First-principles data

| Crystal | Symmetry | Method | Result | measured |
|---|---|---|---|---|
| cubic Ba2ZrPtO6 (barium zirconium platinum oxide) | Fm-3m, No. 225 | DFT (PBEsol) | lowest optical phonon frequency at Γ (imaginary shown as negative) 114.1 1/cm; mean electronic dielectric constant ε∞ 6.033; αV/3 (300 K) 6.988 ppm/K; Grüneisen γ(300 K) 1.505; molar heat capacity at constant pressure and 300 K 203.6 J/(mol K); S(298.15 K) 232.1 J/(mol K) | - |
| zircon-type scandium vanadate (ScVO4) | I4_1/amd, No. 141 | r2SCAN meta-GGA | lowest optical phonon frequency at Γ (imaginary shown as negative) 103.4 1/cm; αV/3 (300 K) 5.269 ppm/K; Grüneisen γ(300 K) 1.006; molar heat capacity at constant pressure and 300 K 109.80 J/(mol K); S(298.15 K) 107.40 J/(mol K) | linear thermal expansion coefficient = 4.05 10⁻⁶/K (zircon, along a, 293 to 1473 K, high-temperature XRD) |
| TaPt | P4/mmm | r2SCAN meta-GGA | lowest optical phonon frequency at Γ (imaginary shown as negative) 116.0 1/cm; αV/3 (300 K) 7.336 ppm/K; linear thermal expansion coefficient perpendicular to the c axis at 300 K 8.343 ppm/K; linear thermal expansion coefficient parallel to the c axis at 300 K 5.322 ppm/K; Grüneisen γ(300 K) 2.345; molar heat capacity at constant pressure and 300 K 49.64 J/(mol K) | - |
| MoRh2Al | P4/mmm | DFT (PBEsol) | lowest optical phonon frequency at Γ (imaginary shown as negative) 144.8 1/cm; αV/3 (300 K) 7.713 ppm/K; Grüneisen γ(300 K) 2.096; molar heat capacity at constant pressure and 300 K 93.32 J/(mol K); S(298.15 K) 110.76 J/(mol K) | - |
| tetragonal MgGa2SnN4 (magnesium gallium tin nitride) | I-42m, No. 121 | r2SCAN meta-GGA | lowest optical phonon frequency at Γ (imaginary shown as negative) 175.0 1/cm; αV/3 (300 K) 3.807 ppm/K; Grüneisen γ(300 K) 0.792; molar heat capacity at constant pressure and 300 K 143.52 J/(mol K); S(298.15 K) 133.28 J/(mol K) | - |
| TiSiC2 | R3m | r2SCAN meta-GGA | lowest optical phonon frequency at Γ (imaginary shown as negative) 180.4 1/cm; αV/3 (300 K) 2.833 ppm/K; linear thermal expansion coefficient perpendicular to the c axis at 300 K 3.278 ppm/K; linear thermal expansion coefficient parallel to the c axis at 300 K 1.944 ppm/K; Grüneisen γ(300 K) 0.720; molar heat capacity at constant pressure and 300 K 63.60 J/(mol K) | - |
| tetragonal Al-Ru compound Al2Ru | P4/mmm, No. 123 | DFT (PBEsol) | lowest optical phonon frequency at Γ (imaginary shown as negative) 124.0 1/cm; αV/3 (300 K) 8.959 ppm/K; Grüneisen γ(300 K) 1.710; molar heat capacity at constant pressure and 300 K 66.69 J/(mol K); S(298.15 K) 69.75 J/(mol K) | Al2Ru (orthorhombic TiSi2 type, Fddd): heat capacity = 62.01 J/(mol K) (ceramic, 300 K, laser flash) |
| MgHfIr2 | Fm-3m | PET-OMAD-S (machine-learned potential) | lowest optical phonon frequency at Γ (imaginary shown as negative) 154.3 1/cm; αV/3 (300 K) 7.781 ppm/K; Grüneisen γ(300 K) 1.836; molar heat capacity at constant pressure and 300 K 94.24 J/(mol K); S(298.15 K) 130.32 J/(mol K) | - |